Calculated properties

A15 Mo3Si (space group Pm-3n) by HISS => average volume per atom 14.2 Å^3/atom; vs experimental value: volume = 14.58 Å³/atom (diffraction)
TlGa4AlP6 (space group P3m1) by GFN1-xTB (tight binding) => average volume per atom 23.7 Å^3/atom